r²SCAN gives SnPt2Sb3 in #4 a volume of 23.1 Å³/atom.
PBEsol predicts that Ga2Ni4FeMn in #123 (under uniaxial strain of +3% in the [001] direction) has a volume of 11.5 Å³/atom.
r²SCAN predicts that ULi4K2O6 in #164 has a volume of 13.6 Å³/atom. Experimentally, it has a volume of 13.64 Å³/atom (diffraction).
MACE-MPA-0 (machine-learned potential) predicts that Ag2SmGe2 in #139 (-2% equibiaxial strain in (001)) has a volume of 20.0 Å³/atom.
r²SCAN+rVV10 gives UCl2F2 in #12 a volume of 21.9 Å³/atom.
r²SCAN+rVV10 gives Rb4Na2BiP in P-6m2 a volume of 37.7 Å³/atom.
rVV10 predicts that C4H5N3O2 in #1 (at a pressure of 2 GPa) (remark: doubtful: it relaxed to a cell whose proportions differ from the given one's by over 8%) has a volume of 8.5 Å³/atom. In the lab, C4H5N3O2 (P1) at ambient pressure shows a volume of 9.69 Å³/atom (105 K, diffraction).
r²SCAN gives Hf5C2 in #166 a volume of 17.1 Å³/atom.
r²SCAN predicts that Sc2Y5 in #15 has a volume of 31.1 Å³/atom.
r²SCAN+rVV10 predicts that BaPtAuBiSb in P21/m has a volume of 26.0 Å³/atom.
r²SCAN predicts that UGd2N4 in #55 has a volume of 14.6 Å³/atom.
r²SCAN predicts that Al2Zn2Ir5NaAs in #139 has a volume of 15.1 Å³/atom.
r²SCAN+U+rVV10 gives Co2PoO3Cl2 in P21/m a volume of 16.8 Å³/atom.
r²SCAN+U+rVV10 gives Fe2MnTlCl8 in #1 a volume of 26.5 Å³/atom.
MACE-MPA-0 (machine-learned potential) gives CdPbS2 in #31 (at a pressure of 1 GPa) a volume of 24.1 Å³/atom.
r²SCAN predicts that SmCeN2 in #166 has a volume of 16.2 Å³/atom.
r²SCAN+D3(BJ)-ATM+SOC predicts that K2CsSbO4 in #121 (at a pressure of 5 GPa) has a volume of 19.0 Å³/atom.
GFN1-xTB (tight binding) gives PtS2 in #166 (-1.2% equibiaxial strain in (0001)) (remark: doubtful: it relaxed to a cell whose proportions differ from the given one's by over 8%) a volume of 16.8 Å³/atom. In the lab, unstrained PtS2 (P-3m1) shows a volume of 18.26 Å³/atom (diffraction).
AM05 predicts that ZnIr2V in #123 (at a pressure of 4 GPa) has a volume of 13.3 Å³/atom.
HSE06 predicts that Sc4GaN5 in #87 has a volume of 11.0 Å³/atom.
r²SCAN+SOC gives Zn2Ge2P3Sb in C2 a volume of 21.8 Å³/atom.
r²SCAN gives Hf2ZrC3 in P-3m1 a volume of 12.7 Å³/atom.
r²SCAN predicts that PdBa2SbO6 in #225 has a volume of 13.8 Å³/atom.
r²SCAN+rVV10 gives TaIrRuSe6 in #1 a volume of 21.6 Å³/atom.
r²SCAN+U predicts that MoSc3O7 in #20 has a volume of 11.4 Å³/atom.
PET-OMAD-S (machine-learned potential) predicts that wurtzite-stannite Cu2CdGeS4 in Pmn21 has a volume of 19.3 Å³/atom. In experiments on it, the volume is 19.85 Å³/atom (diffraction).
PET-OMAD-S (machine-learned potential) gives IrLiRb2I6 in #164 a volume of 38.2 Å³/atom.
r²SCAN predicts that Ga3AlSc4 in #8 has a volume of 19.7 Å³/atom.
r²SCAN+rVV10 predicts that OsHgCl6 in #15 has a volume of 26.0 Å³/atom.
r²SCAN gives In2CuGeO6 in #15 a volume of 12.4 Å³/atom.
r²SCAN gives Cu5PtCo in #160 a volume of 12.2 Å³/atom.
r²SCAN gives RuVAs in #216 a volume of 15.8 Å³/atom.